Simulation summary

| Crystal | Symmetry | Case | Method | Result | experiment |
|---|---|---|---|---|---|
| La5Pt2N2 | Ima2 | - | r2SCAN+rVV10 | E_form -1.20 eV per atom | - |
| Ag3Ga3SiSe8 | P-4 | - | r2SCAN+rVV10 | shear modulus 16.3 GPa; modulus of elasticity in tension 44.1 GPa; transverse contraction ratio 0.35; density 5.34 g cm⁻³; bulk modulus B 50.2 GPa; universal anisotropy index (5G_V/GR + KV/KR − 6) 0.74 | - |
| CdBe4Te5 | I-4m2 | at 600 K | r2SCAN+rVV10 | single-grain lattice thermal conductivity κl (a axis, 100 nm grain) 4.5 W/(m·K); lattice contribution to the thermal conductivity along b within one grain of size 100 nm 4.5 W/(m·K); lattice thermal conductivity along the c axis within a single 100 nm grain 1.1 W/(m·K) | - |
| Sr₄SiP₄ | No. 218 | - | r2SCAN+rVV10 | C11 109 GPa; C12 27.2 GPa; C44 30.3 GPa | - |
| CsNaGe₂H₆ | No. 6 | - | r2SCAN+D3(BJ) | calculated band gap Eg 2.68 eV | - |
| kusachiite (Bi₂CuO₄) | - | - | hybrid DFT (HSE06) | magnitude of the largest Cu magnetic moment within atomic spheres 0.70 μ_B | ordered moment = 0.85 μB (for Cu, by neutron diffraction) |
| Zr₄Zn₂S | No. 12 | - | DFT (r2SCAN) | Zr 4d contribution to N(EF) in states per eV per Zr atom 1.32; Zn 3d contribution to N(EF) in states per eV per Zn atom 0.034; S 3p contribution to N(EF) in states per eV per S atom 0.056 | - |
| Ba₂SrAl₂P₄ | No. 12 | - | r2SCAN+rVV10 and r2SCAN | Froehlich coupling parameter of the electron polaron 0.900; polaron binding energy for electrons 28 meV; effective mass of the electron polaron 0.43 m_0; hole Fröhlich coupling constant 1.15; hole polaron binding energy 36 meV; m_pol (holes) 0.84 m_0 | - |